Simulation summary

| Compound | Symmetry | System | Theory | Result | experiment |
|---|---|---|---|---|---|
| ordered Nb$_{0.5}$Ta$_{0.5}$W | P4/mmm | - | PET-OMAD-S (machine-learned potential) | min. optical phonon freq. at Γ (imag. as negative) 125.2 cm-1; average linear CTE at 300 K 6.541 ×10⁻⁶ K⁻¹; average Grüneisen parameter at 300 K 1.841; C$_p$ at 300 K 48.14 J/(mol K); entropy at 298.15 K 70.10 J/(mol K) | - |
| Ti2NbCN2 | I4mm | - | PBEsol | min. optical phonon freq. at Γ (imag. as negative) 186.9 cm-1; average linear CTE at 300 K 6.069 ×10⁻⁶ K⁻¹; average Grüneisen parameter at 300 K 1.745; C$_p$ at 300 K 112.26 J/(mol K); entropy at 298.15 K 98.64 J/(mol K) | - |
| sinoite (Si$_2$N$_2$O) | - | - | PET-OMAD-S (machine-learned potential) | min. optical phonon freq. at Γ (imag. as negative) 179.7 cm-1; average linear CTE at 300 K 1.472 ×10⁻⁶ K⁻¹; average Grüneisen parameter at 300 K 0.280; C$_p$ at 300 K 70.25 J/(mol K); entropy at 298.15 K 54.80 J/(mol K) | linear thermal expansion coefficient 4.3 10⁻⁶/K (ceramic, 298 to 1273 K), standard entropy 45.35 J/(mol K) (sinoite, 298.15 K) |
| cubic KZnF$_3$ | - | - | PBEsol | min. optical phonon freq. at Γ (imag. as negative) 120.0 cm-1; average linear CTE at 300 K 14.23 ×10⁻⁶ K⁻¹; average Grüneisen parameter at 300 K 1.232; C$_p$ at 300 K 114.70 J/(mol K); entropy at 298.15 K 151.15 J/(mol K) | linear thermal expansion coefficient 15 10⁻⁶/K (295 K, X-ray diffraction) |
| IrO$_2$ | P4$_2$/mnm | at 9 GPa | PET-OMAD-S (machine-learned potential) | min. optical phonon freq. at Γ (imag. as negative) 136.6 cm-1; average linear CTE at 300 K 1.693 ×10⁻⁶ K⁻¹; average Grüneisen parameter at 300 K 0.593; C$_p$ at 300 K 50.55 J/(mol K); entropy at 298.15 K 48.51 J/(mol K) | IrO2 (P42/mnm) at ambient pressure: linear thermal expansion coefficient 1.7 10⁻⁶/K (along c, 300 K), heat capacity 57.3 J/(mol K) (298 K); IrO2 (tetragonal, P42/mnm) at ambient pressure: standard entropy 51 J/(mol K) (298 K) |
| BAlPSb | P3m1 | - | PBEsol | min. optical phonon freq. at Γ (imag. as negative) 83.97 cm-1; average linear CTE at 300 K 3.626 ×10⁻⁶ K⁻¹; linear thermal expansivity normal to the c-axis at 300 K 3.954 ×10⁻⁶ K⁻¹; linear thermal expansivity along c at 300 K 2.972 ×10⁻⁶ K⁻¹; average Grüneisen parameter at 300 K 0.583; C$_p$ at 300 K 79.16 J/(mol K) | - |
| GaInP2 | P3m1 | - | PET-OMAD-S (machine-learned potential) | min. optical phonon freq. at Γ (imag. as negative) 56.70 cm-1; average linear CTE at 300 K 4.391 ×10⁻⁶ K⁻¹; linear thermal expansivity normal to the c-axis at 300 K 5.663 ×10⁻⁶ K⁻¹; linear thermal expansivity along c at 300 K 1.847 ×10⁻⁶ K⁻¹; average Grüneisen parameter at 300 K 0.564; C$_p$ at 300 K 89.64 J/(mol K) | - |
| Sn3STe2 | P-3m1 | - | PET-OMAD-S (machine-learned potential) | min. optical phonon freq. at Γ (imag. as negative) 27.07 cm-1; average linear CTE at 300 K 24.89 ×10⁻⁶ K⁻¹; linear thermal expansivity normal to the c-axis at 300 K 2.212 ×10⁻⁶ K⁻¹; linear thermal expansivity along c at 300 K 70.25 ×10⁻⁶ K⁻¹; average Grüneisen parameter at 300 K 2.522; C$_p$ at 300 K 155.34 J/(mol K) | - |